Experimentally, FeSi (P213) has a linear thermal expansion coefficient of 15.7 10⁻⁶/K (polycrystal, 273 K, dilatometry), a heat capacity of 11.4 cal/(mol K) (298 K) and a standard entropy of 11 cal/(mol K) (298 K). Calculations on CsCl-type FeSi with PBEsol yield a mean linear thermal expansivity at room temperature of 9.012 ppm/K, a mode-averaged Grüneisen parameter at room temperature of 2.050, a constant-pressure heat capacity at room temperature of 42.88 J/(mol K) and an entropy at 298.15 K of 38.86 J/(mol K).
With r2SCAN, we obtain for Ca2Au3Zn6 in P-62m a convex hull distance ΔE_hull of 44 meV/atom, a cohesion energy of 2.54 eV atom⁻¹, an electronic density of states at the Fermi level N(EF) of 0.35 per eV per atom, a bare linear specific-heat coefficient γb of 9.0 mJ/(mol K²), a ρ_calc of 8.34 g/cm³ and a formation energy with SOC of -0.440 eV atom⁻¹.
With r2SCAN, we obtain for tetragonal Ag3 Cu1 Pd4 in I4/mmm a convex hull distance ΔE_hull of 38 meV/atom, a cohesion energy of 3.66 eV atom⁻¹, an electronic density of states at the Fermi level N(EF) of 0.41 per eV per atom, a bare linear specific-heat coefficient γb of 7.84 mJ/(mol K²) and a ρ_calc of 11 g/cm³.
With PBEsol+DMFT, we obtain for triclinic C4 Cr1 Hf1 Zr2 in P-1 (P-1 order) a Sommerfeld coefficient γ of 43.176 mJ/(mol K²).
Calculations on SrMgAg in P-62m with r2SCAN yield a convex hull distance ΔE_hull of 10 meV/atom, a cohesion energy of 2.35 eV atom⁻¹, an electronic density of states at the Fermi level N(EF) of 0.64 per eV per atom, a bare linear specific-heat coefficient γb of 4.56 mJ/(mol K²) and a ρ_calc of 4.34 g/cm³.
Calculations on hexagonal Al9 Co3 Si1 in P6_3/mmc with r2SCAN yield a convex hull distance ΔE_hull of 8 meV/atom, a cohesion energy of 4.27 eV atom⁻¹, an electronic density of states at the Fermi level N(EF) of 0.24 per eV per atom, a bare linear specific-heat coefficient γb of 7.3 mJ/(mol K²) and a ρ_calc of 4.25 g/cm³.
Calculations on monoclinic C3 Ge3 Hf2 Ta4 in C2/c with r2SCAN yield a convex hull distance ΔE_hull of 30 meV/atom, a cohesion energy of 7.24 eV atom⁻¹, an electronic density of states at the Fermi level N(EF) of 0.45 per eV per atom, a bare linear specific-heat coefficient γb of 12.8 mJ/(mol K²), a ρ_calc of 12.64 g/cm³ and a formation energy with SOC of -0.654 eV atom⁻¹.
Calculations on monoclinic Cd2 Cs4 K2 O1 in C2/m with r2SCAN yield a convex hull distance ΔE_hull of 84 meV/atom, a cohesion energy of 1.39 eV atom⁻¹, an electronic density of states at the Fermi level N(EF) of 0.33 per eV per atom, a bare linear specific-heat coefficient γb of 7.02 mJ/(mol K²) and a ρ_calc of 3.23 g/cm³.
With PET-MAD, harmonic, at constant volume, on a structure that the potential relaxed and DFT didn't, we obtain for KPb2F5 in P21/c (element: F) a harmonic heat capacity at 298 K by a learned potential of 188.8 J/(mol K).
Calculations on a slab cut parallel to the (100) plane of Rh8 Ru1 (about 8 Å thick ({110} on the underlying cubic axes), with Au for the outermost Rh) with PBEsol+DMFT yield a Sommerfeld coefficient γ of 37.881 mJ/(mol K²).
Calculations on TiAl2 in P21/m with PBEsol+DMFT yield a Sommerfeld coefficient γ of 6.279 mJ/(mol K²).
When Ni4B3 (phase not stated) is measured, the standard entropy is 114.7 J/(mol K) (298 K). With r2SCAN, we obtain for Ni4B3 in C2/c a phonon contribution to the entropy (T = 50 K) of 4.9 J/(mol K), a phonon contribution to the entropy (T = 100 K) of 28.0 J/(mol K), a phonon contribution to the entropy (T = 200 K) of 84.0 J/(mol K), a phonon contribution to the entropy (T = 298 K) of 132.3 J/(mol K), a phonon contribution to the entropy (T = 600 K) of 238.0 J/(mol K) and a phonon contribution to the entropy (T = 1000 K) of 323.4 J/(mol K).